First-principles data

Calculations on hafnium titanium nitride (HfTi<sub>2</sub>N<sub>2</sub>) [No. 71] with r²SCAN yield a K<sub>0</sub> of 213 GPa.
Calculations on GeSe<sub>3</sub>Sn<sub>2</sub> [No. 71] with r2SCAN+rVV10 yield a K<sub>0</sub> of 58 GPa.
With r²SCAN, we obtain for CoNiPd2As2 [Ibam] a K<sub>0</sub> of 166 GPa.
Calculations on barium scandium gallium oxide (Ba<sub>6</sub>Sc<sub>2</sub>Ga<sub>4</sub>O<sub>15</sub>) [No. 13] with r²SCAN yield a K<sub>0</sub> of 103 GPa.
With r²SCAN, we obtain for Ge<sub>2</sub>Nb<sub>3</sub>Ru<sub>3</sub>Si [No. 157] a K<sub>0</sub> of 225 GPa.
With r2SCAN+D3(BJ), we obtain for Ti2SiAsTe2 [P-4m2] a K<sub>0</sub> of 55 GPa.
Calculations on ruthenium tantalum oxide (RuTaO<sub>4</sub>) [No. 65] with r²SCAN yield a K<sub>0</sub> of 249 GPa.
With r2SCAN+rVV10, we obtain for AgInGeSe4 [I-4] a K<sub>0</sub> of 37 GPa.
Calculations on potassium tantalum oxide (KTaO<sub>2</sub>) [No. 160] with SevenNet-l3i5 (machine-learned potential) yield a K<sub>0</sub> of 161 GPa.
With r²SCAN, we obtain for intermetallic Ti<sub>5</sub>NiIr<sub>4</sub> [No. 123] a K<sub>0</sub> of 229 GPa.
Calculations on MnV4Se8 [F-43m] with r²SCAN yield a K<sub>0</sub> of 61 GPa.
Calculations on intermetallic La<sub>4</sub>NiBi<sub>2</sub> [No. 139] with r2SCAN+rVV10 yield a K<sub>0</sub> of 50 GPa.
When Al3Sc (Pm-3m) is measured, the bulk modulus is 91.5 GPa (L12 ordered cubic, 298 K). With r²SCAN, we obtain for L12 Al<sub>3</sub>Sc a K<sub>0</sub> of 94 GPa.
Calculations on nickel palladium antimonide (Ni<sub>2</sub>PdSb) [No. 59] with r²SCAN yield a K<sub>0</sub> of 175 GPa.
With r²SCAN, we obtain for Si2BP [I-42d] a K<sub>0</sub> of 126 GPa.
Calculations on Ti6NbSb [Amm2] with r²SCAN yield a K<sub>0</sub> of 114 GPa.